First-principles data

* Co<sub>3</sub>PdNi<sub>2</sub> (P2/m, monoclinic): HSE06 density of states within about 0.2 eV of the Fermi energy 0.321 states/eV per atom, near-E<sub>F</sub> spin polarization -31.58 %, largest single-site spin moment (m<sub>max</sub>) 2.326 μ_B
* MgZrS2 (P63/mmc): SOGGA11 (remark: without LO-TO splitting) highest phonon wavenumber at q = 0 (without LO–TO splitting) 403 1/cm
* Sc<sub>4</sub>Au<sub>3</sub>Al (01-18) (R-3m, rhombohedral): r2SCAN+rVV10 E<sub>surf</sub> 1.45 J/m^2
* Ga7BN8 (Cm), Ga vacancy, site 4b at 0.34 0.24 0.17, in the growth that favours it most: r2SCAN with HSE06 band edges (remark: further charges may be stable) defect formation energy ΔH<sub>D</sub>,q (q = +3, E<sub>F</sub> = E<sub>V</sub>) 3.86 eV, defect formation energy ΔH<sub>D</sub>,q (q = +2, E<sub>F</sub> = E<sub>V</sub>) 3.54 eV, defect formation energy ΔH<sub>D</sub>,q (q = +1, E<sub>F</sub> = E<sub>V</sub>) 4.36 eV, defect formation energy ΔH<sub>D</sub>,q (q = 0, E<sub>F</sub> = E<sub>V</sub>) 5.92 eV, defect formation energy ΔH<sub>D</sub>,q (q = -1, E<sub>F</sub> = E<sub>V</sub>) 7.87 eV, defect formation energy ΔH<sub>D</sub>,q (q = -2, E<sub>F</sub> = E<sub>V</sub>) 9.65 eV
* Ti<sub>4</sub>Ir<sub>2</sub>Cu<sub>3</sub> (P-3m1, trigonal): r2SCAN maximum ρλ over the transport axes 43.8 ×10⁻¹⁶ Ω m²
* RbFeMo<sub>2</sub>O<sub>8</sub> (P-3m1, trigonal): r2SCAN+U energy separation to the next valence band of the same spin 0.01 eV
* La<sub>3</sub>PdZn (C2/m, monoclinic): r2SCAN average volume of lanthanum atoms by Bader partitioning 26.6 Å³, average volume of palladium atoms by Bader partitioning 29.4 Å³, average volume of zinc atoms by Bader partitioning 27.9 Å³
* nitronium nitrate (N<sub>2</sub>O<sub>5</sub>): r2SCAN+D3(BJ) cell volume per atom 11.3 Å³ per atom [measured: volume = 11.89 Å³/atom (diffraction)]
* Y2RhPt3Ga4 (P-4m2): r2SCAN bulk modulus 142 GPa
* C<sub>5</sub>H<sub>6</sub>O<sub>2</sub> (P2<sub>1</sub>2<sub>1</sub>2<sub>1</sub>, orthorhombic): r2SCAN+rVV10 E(VB) − E(VB−1) 0.00 eV
* HfPdAgCd (F-43m, cubic): r2SCAN cell volume per atom 17.9 Å³ per atom
* TaPtIn (F-43m, cubic): PBEsol (remark: without LO-TO splitting) highest phonon wavenumber at q = 0 (without LO–TO splitting) 188 1/cm
* SrPaMoO6 (P-31c): r2SCAN unsigned on-site spin magnetic moment (Mo, w/ SOC) 0.50 μ_B, net spin moment with SOC 0.99 μB per formula unit
* Cs6Br2ClF3 (C2/m): r2SCAN+rVV10 effective mass m<sub>n</sub>* for electrons 18° away from [10−1] 0.44 m_0, effective electron mass m*<sub>e</sub> (⊥ to that direction) 0.40 m_0
* Ir(111)/WO<sub>3</sub>(−101) stack: r2SCAN+rVV10 with HSE06 band edges n-type barrier height 0.0987 eV
* BaBiCuF<sub>7</sub> (Pc, monoclinic): r2SCAN (remark: the magnetic order is undecided) maximum local magnetic moment 0.77 μ_B, saturation magnetization 0.00 T, E(lowest non-FM order) − E(FM) 0.0 meV per magnetic atom
* GaTe3Cl4 (P1), start: HSE06: G0W0@HSE06 minimum direct G0W0 band gap (HSE06 starting point) 2.70 eV, minimum direct gap minus fundamental gap (G0W0 on HSE06) 0.00 eV
* CuCd<sub>2</sub>TeO<sub>6</sub> (C2/m, monoclinic): r2SCAN theoretical bandgap energy 1.38 eV
* Ni<sub>3</sub>Cr<sub>2</sub>Sb(PO<sub>4</sub>)<sub>6</sub> (R3, rhombohedral): r2SCAN+U 5p orbital population per Sb atom (occupied states) 1.1, occupied Sb 5p band center relative to the Fermi level -7.54 eV, 3p orbital population per P atom (occupied states) 1.1, occupied P 3p band center relative to the Fermi level -5.65 eV, 2p orbital population per O atom (occupied states) 5.1, occupied O 2p band center relative to the Fermi level -3.56 eV
* Na<sub>2</sub>Cu<sub>2</sub>PuSe<sub>4</sub> (C2/m, monoclinic): HSE06 theoretical E<sub>g</sub>^dir 0.55 eV
* Ba<sub>3</sub>La<sub>4</sub>O<sub>9</sub> (R3, rhombohedral), holes: HSE06 + SOC max. power factor/τ (T = 300 K) 10 ×10¹⁰ W/(m K² s), max. power factor/τ (T = 600 K) 13 ×10¹⁰ W/(m K² s)
* zinc-blende InP (F-43m), Cd on In's site next to Mg on In's site: HSE06 (remark: the host may rearrange around Cd_In–Mg_In(0); shallow levels aren't counted) maximum stable charge 0 e
* Pt(111)/N-terminated Ta<sub>2</sub>N(11−21) stack: r2SCAN+rVV10 (remark: this method failed its lab check) separation work 3.14 J/m^2, adhesion work (no more than twice the surface energy of the metal) 3.14 J/m^2, contact angle 60 deg
* La2Pt4ZnGe3 (P-4m2): r2SCAN imaginary part of the interband dielectric function at 3 eV 9.5, imaginary part of the interband dielectric function at 5 eV 8.0
* NaCaPt<sub>4</sub> (F-43m, cubic): r2SCAN, from the Fermi surface ⟨ħω_p⟩ 4.41 eV
* L12 NiPt<sub>3</sub> (Pm-3m, cubic): r2SCAN + SOC Ni orbital moment for magnetization along the a axis -0.013 μ_B
* NaTaBr<sub>6</sub> (C2/m, monoclinic), sheet, 1-layer slab: rVV10 cleaving energy 0.26 J/m^2
* YAgAl4Ge2 (R-3m): r2SCAN enthalpy of formation -0.32 eV per atom
* GaNbO3 (P-1): r2SCAN mass per unit volume 6.47 g/cm3, ΔE vs. competing phases 189 meV per atom, E<sub>coh</sub> per atom 5.75 eV per atom, D(E<sub>F</sub>) 0.05 per eV per atom
* Pd4PtBi2 (C2/m): r2SCAN free-carrier plasma frequency 4.23 eV, Fermi-surface rms average of v<sub>F</sub> 5.77 ×10⁵ m/s, ρ·λ 17.3 ×10⁻¹⁶ Ω m², plasma frequency along the direction where it is lowest 3.61 eV, maximum plasma energy ħω_p 5.23 eV, resistivity–mean free path product along the best axis 12.3 ×10⁻¹⁶ Ω m²
* Ca2NiCu3Sb4 (P-4m2): r2SCAN perceptual lightness L* 72, redness (a*) -5, colour coordinate b* -6, CIELAB chroma C* 8
* Rb<sub>3</sub>CaCr<sub>2</sub>Br<sub>9</sub> (P-3m1, trigonal): HSE06 theoretical E<sub>g</sub>^dir 1.58 eV